Values from experiment

Mg3Ca(CO3)4 (huntite, R32, hexagonal axes, Z = 3, 299 K, X-ray diffraction) | measured | unit cell volume 612.1 Å³, or 10.20 Å³ per atom
YbPO4 (I41/amd, 24 atoms per cell, diffraction) | measured | unit cell volume 276.5 Å³, or 11.52 Å³ per atom
YAl2Si2 (P-3m1, Z = 1, diffraction) | measured | unit cell volume 100.3 Å³, or 20.06 Å³ per atom
FeSbRh2 (I4/mmm, 8 atoms per cell) | measured | unit cell volume 116.1 Å³, or 14.51 Å³ per atom
SrO (rock salt, Fm-3m, Z = 4) | measured | unit cell volume 136.6 Å³, or 17.07 Å³ per atom
Eu2Sn2O7 (Fd-3m, Z = 8, experimental value quoted from Denisova et al.) | measured | unit cell volume 1152 Å³, or 13.09 Å³ per atom
Ba2AlInO5 (P63/mmc, Z = 4, diffraction) | measured | unit cell volume 568 Å³, or 15.78 Å³ per atom
K2NdP2S7 (P21/c, 48 atoms per cell, diffraction) | measured | unit cell volume 1209 Å³, or 25.19 Å³ per atom
CrSi2 (hexagonal, P6222, Z = 3) | measured | unit cell volume 107.5 Å³, or 11.95 Å³ per atom
Li3P (P63/mmc, 8 atoms per cell, 167 K, diffraction) | measured | unit cell volume 117 Å³, or 14.63 Å³ per atom
C9H8MnO6 (P21, 48 atoms per cell, 293 K, diffraction) | measured | unit cell volume 489.9 Å³, or 10.21 Å³ per atom
Ta3Sn (Pm-3n, Z = 2, diffraction) | measured | unit cell volume 146.9 Å³, or 18.36 Å³ per atom
ZnI2 (tetragonal, I41/acd, Z = 32) | measured | unit cell volume 3576 Å³, or 37.25 Å³ per atom
ZnS (sphalerite, F-43m, 8 atoms per cell, containing 0.16 wt% Fe) | measured | unit cell volume 159.5 Å³, or 19.94 Å³ per atom
MgCO3 (magnesite, R-3c, hexagonal axes, Z = 6) | measured | unit cell volume 278.8 Å³, or 9.29 Å³ per atom
Ba3YbInS6 (K4CdCl6 type, R-3c, hexagonal axes, Z = 6) | measured | unit cell volume 1726 Å³, or 26.16 Å³ per atom
KGePO5 (Pna21, Z = 8, diffraction) | measured | unit cell volume 794.8 Å³, or 12.42 Å³ per atom
Zr6CoBi2 (P-62m, Z = 1, polycrystal, powder XRD) | measured | unit cell volume 197.4 Å³, or 21.94 Å³ per atom
Co3Sn2S2 (R-3m, hexagonal axes, 21 atoms per cell, 295 K, powder neutron diffraction) | measured | unit cell volume 329.5 Å³, or 15.69 Å³ per atom
N2 (α-N, Pa-3, 8 atoms per cell, stable below 20 K) | measured | unit cell volume 181.2 Å³, or 22.65 Å³ per atom
Ba2MoO5 (Pnma, 32 atoms per cell, 296 K, synchrotron powder X-ray diffraction) | measured | unit cell volume 486.3 Å³, or 15.20 Å³ per atom
EuPd2P2 (ThCr2Si2 type, I4/mmm, Z = 2, X-ray powder diffraction) | measured | unit cell volume 170.3 Å³, or 17.03 Å³ per atom
KBrF4 (I4/mcm, 24 atoms per cell, diffraction) | measured | unit cell volume 423.2 Å³, or 17.63 Å³ per atom
BiI3 (R-3, hexagonal axes, 24 atoms per cell) | measured | unit cell volume 1014 Å³, or 42.24 Å³ per atom
Rb2PdBr6 (Fm-3m, Z = 4, diffraction) | measured | unit cell volume 1006 Å³, or 27.94 Å³ per atom
SrSO4 (Pnma, Z = 4, diffraction) | measured | unit cell volume 308 Å³, or 12.83 Å³ per atom
U (Cmcm, 4 atoms per cell, diffraction) | measured | unit cell volume 83.21 Å³, or 20.80 Å³ per atom
Na2MgH8S2O12 (P21/c, 50 atoms per cell, diffraction) | measured | unit cell volume 498.9 Å³, or 9.98 Å³ per atom
Ca3Sc2Ge3O12 (garnet, Ia-3d, 160 atoms per cell, single crystal, X-ray diffraction) | measured | unit cell volume 1959 Å³, or 12.24 Å³ per atom
Li2Pd (P6/mmm, 3 atoms per cell, powder X-ray diffraction) | measured | unit cell volume 42.37 Å³, or 14.12 Å³ per atom
Fe2CdO4 (spinel, Fd-3m, 56 atoms per cell) | measured | unit cell volume 669.5 Å³, or 11.95 Å³ per atom
MgTiO3 (geikielite, R-3, hexagonal axes, 30 atoms per cell) | measured | unit cell volume 310.5 Å³, or 10.35 Å³ per atom